Calculated properties

## Rh4PdSi2 (R-3m)
PBEsol results
lowest ω_opt(Γ) (< 0 if imaginary): 128.3 cm-1

## Zn3Pt4ScLa2 (P-4m2)
r2SCAN results
N(EF) with SOC: 0.49 per eV per atom
cohesive energy Ec including the spin-orbit interaction: 4.60 eV/atom

## As2P (Cm)
r2SCAN+rVV10 results
K/G: 1.45
longitudinal sound velocity: 3.68 km/s
shear sound velocity: 2.20 km/s
average acoustic velocity: 2.44 km/s
Debye temperature θD: 255 K
theoretical minimum κL: 0.56 W/m-K

## AlZnAsS (R3m), C-on-As substitution
DD-RSH-CAM results
(0/-) level relative to the valence band maximum: 0.08 eV
(0/-) level's depth below the conduction band minimum: 2.57 eV

## germanium diiodide (GeI2) (R-3m)
HSE06 results
computed energy band gap: 2.6 eV
observed: GeI2 (P-3m1): band gap 2.59 eV (optical measurement)

## BeLiAs (P4/nmm), CB electrons
r2SCAN+SOC results
Seebeck coefficient α for a doping density of 1e+18/cm³ at 300 K: -403 μV K⁻¹
Seebeck coefficient α for a doping density of 1e+19/cm³ at 300 K: -212 μV K⁻¹
Seebeck coefficient α for a doping density of 1e+20/cm³ at 300 K: -68 μV K⁻¹
Seebeck coefficient α for a doping density of 1e+21/cm³ at 300 K: -67 μV K⁻¹

## AlZnSbTe (R3m)
r2SCAN+rVV10 results
isochoric specific heat capacity (298 K): 0.273 J/g·K

## ZnRb2Cs2As2 (R-3m)
r2SCAN+rVV10 results
convex hull distance ΔE_hull: 2 meV atom⁻¹
cohesive energy per atom: 2.15 eV/atom
crystal density: 3.65 g/cm3